Computed values

HSE06 gives Cu6Ge2S (space group P-62m) a calculated E_gap of 0.00 eV. r²SCAN predicts that CeNiScSe3 (space group Cmcm) has a calculated E_gap of 0.00 eV. TPSS predicts that Al3AsNP (space group P3m1) (under 4 GPa) has a calculated E_gap of 0.00 eV. G₀W₀@HSE06 predicts that MnGeP2 (space group I-42d) (on the r2SCAN structure) has a calculated E_gap of 2.02 eV. LDA predicts that BFeY (space group P4/nmm) ((001) in-plane biaxial strain of +1%) has a calculated E_gap of 0.00 eV. HSE06 gives EuKO8S2 (space group P-1) a calculated E_gap of 2.74 eV. HSE06 predicts that NaNpS2 (space group I41/amd) has a calculated E_gap of 1.22 eV. r²SCAN predicts that ordered In0.75Ga0.25P (space group R-3m) (under 3 GPa) has a calculated E_gap of 0.00 eV. Experiment gives In0.75Ga0.25P (P63mc) a band gap of 1.6 eV (nanostructure, 10 K, photoluminescence assigned to band-to-band emission). HISS gives the (100) surface plane of Al2InN3 (space group Imm2) (9.6 Å slab) a calculated E_gap of 3.22 eV. HSE06 gives Ba4I2PoSe (space group P2/m) a calculated E_gap of 0.00 eV. HSE06 predicts that Sr2AuSb (space group Fm-3m) has a calculated E_gap of 0.87 eV. r2SCAN0 predicts that CF5NS2 (space group P-1) (-1% biaxial strain in the (100) plane) has a calculated E_gap of 5.69 eV.